When ordered Sc0.5Al0.5N (P3m1, no. 156) (+2.4% biaxial strain in the (0001) plane, other dimensions held) is calculated with GGA-PBEsol, the frequency of the lowest Γ-point optical mode (negative values denote imaginary frequencies) is 216.3 cm⁻¹.
When A15 V3Ir (Pm-3n) is calculated with MACE-MPA-0 (machine-learned potential), the frequency of the lowest Γ-point optical mode (negative values denote imaginary frequencies) is 67.88 cm⁻¹.
We ran Stillinger-Weber (force field) on wurtzite CdS (P63mc) and found that its frequency of the lowest Γ-point optical mode (negative values denote imaginary frequencies) is 96.48 cm⁻¹.
When half-Heusler GeHfPt is calculated with r2SCAN meta-GGA, the frequency of the lowest Γ-point optical mode (negative values denote imaginary frequencies) is 172.3 cm⁻¹.
When hexagonal LiO is calculated with GGA-PBEsol, the frequency of the lowest Γ-point optical mode (negative values denote imaginary frequencies) is 134.4 cm⁻¹.
When TaTiWC3 (I4mm) is calculated with GGA-PBEsol, the frequency of the lowest Γ-point optical mode (negative values denote imaginary frequencies) is 122.8 cm⁻¹.
We ran GGA-PBEsol on FeNbSb half-Heusler and found that its frequency of the lowest Γ-point optical mode (negative values denote imaginary frequencies) is 211.4 cm⁻¹, its Tr(κL)/3 at 300 K is 27.51 W/(m·K) and its mean phonon thermal conductivity κph at 300 K, excluding phonon-isotope scattering is 27.75 W/(m·K). In experiments on it, the thermal conductivity is 17 W/(m K) (polycrystal, 295 K).
When LaCdGe (P63mc) is calculated with GGA-PBEsol, the frequency of the lowest Γ-point optical mode (negative values denote imaginary frequencies) is 18.89 cm⁻¹.
When CuLi3 (Pm-3m, no. 221) is calculated with r2SCAN meta-GGA, the frequency of the lowest Γ-point optical mode (negative values denote imaginary frequencies) is 188.0 cm⁻¹, the EPC constant λ is 0.495 and the electronic mean free path at T = 300 K is 7.936 nm.
When ordered Rb0.5Li0.5S (P3m1, no. 156) is calculated with SevenNet-0+D3(BJ) (machine-learned potential), the frequency of the lowest Γ-point optical mode (negative values denote imaginary frequencies) is -100.1 cm⁻¹.
We ran GGA-PBEsol on Al2As3B (P3m1, no. 156) and found that its frequency of the lowest Γ-point optical mode (negative values denote imaginary frequencies) is 61.53 cm⁻¹, its Tr(κL)/3 at 300 K is 31.15 W/(m·K), its basal-plane (⊥ c) lattice thermal conductivity at T = 300 K is 33.66 W/(m·K), its c-axis component of the lattice thermal conductivity tensor at 300 K is 26.13 W/(m·K) and its mean phonon thermal conductivity κph at 300 K, excluding phonon-isotope scattering is 31.35 W/(m·K).
When BaMg2Sb2 (P-3m1) is calculated with GGA-PBEsol, the frequency of the lowest Γ-point optical mode (negative values denote imaginary frequencies) is 69.93 cm⁻¹, the Tr(κL)/3 at 300 K is 6.176 W/(m·K), the basal-plane (⊥ c) lattice thermal conductivity at T = 300 K is 6.351 W/(m·K), the c-axis component of the lattice thermal conductivity tensor at 300 K is 5.826 W/(m·K) and the mean phonon thermal conductivity κph at 300 K, excluding phonon-isotope scattering is 6.292 W/(m·K).
When C2SiTa (P3m1, no. 156) is calculated with DFT-LDA, the frequency of the lowest Γ-point optical mode (negative values denote imaginary frequencies) is 142.2 cm⁻¹.
When hcp Cd (P63/mmc) is calculated with r2SCAN meta-GGA, the frequency of the lowest Γ-point optical mode (negative values denote imaginary frequencies) is 36.50 cm⁻¹.
When wurtzite ZnO (P63mc) (+2.25% uniaxial strain along [0001]) is calculated with Tersoff (force field), the frequency of the lowest Γ-point optical mode (negative values denote imaginary frequencies) is 30.33 cm⁻¹.
When rhombohedral Al4C3 (R-3m, no. 166) (+1% biaxial strain in the (0001) plane) is calculated with GGA-PBEsol, the frequency of the lowest Γ-point optical mode (negative values denote imaginary frequencies) is 168.6 cm⁻¹, the mean clamped-ion dielectric constant is 8.187 and the directionally averaged long-wavelength refractive index is 2.861. When unstrained Al4C3 (hexagonal, R-3m) is measured, the refractive index is 2.7 (at 589 nm).